Computed values

At the PET-OMat-S (machine-learned potential) level, Y2MoO6 (Ccce) shows a volume per atom of 13.2 Å³/atom. Measurements on Y2MoO6 (C2/c) find a volume of 12.70 Å³/atom (diffraction). At the r2SCAN level, the (101) surface of Sr2RhO4 (I41/acd) (ending in O over SrO and Rh) shows a work function φ of 4.18 eV.